## BaCoF4 (Cmc21, Z = 4, 296 K, diffraction)
Experimental results
unit cell volume: 363 Å³